- CuZrGe (I4/mmm): r2SCAN (remark: doubtful) intraband plasma frequency ω_p (isotropic average) 4.102 eV, ab-plane unscreened plasma frequency 4.294 eV, c-axis Drude plasma frequency 3.688 eV, product of resistivity and electron mean free path along the c direction 22.64 10⁻¹⁶ Ω m²
- ZrSiO4 (I41/amd): r2SCAN volume 11 A^3/atom; vs measured: volume = 10.90 Å³/atom (diffraction)
- Pt12AgGa3 (P4/mmm): r2SCAN Im ε_inter at ħω = 3 eV 15, Im ε_inter at ħω = 5 eV 5.9
- ScZrNi2Al4 (Amm2): r2SCAN Sc 3d electron count per atom (filled states) 1.9, Sc 3d-band center vs. E_F (occupied states) -2.00 eV, Zr 4d electron count per atom (filled states) 3.2, Zr 4d-band center vs. E_F (occupied states) -2.15 eV, Ni 3d electron count per atom (filled states) 8.9, Ni 3d-band center vs. E_F (occupied states) -2.39 eV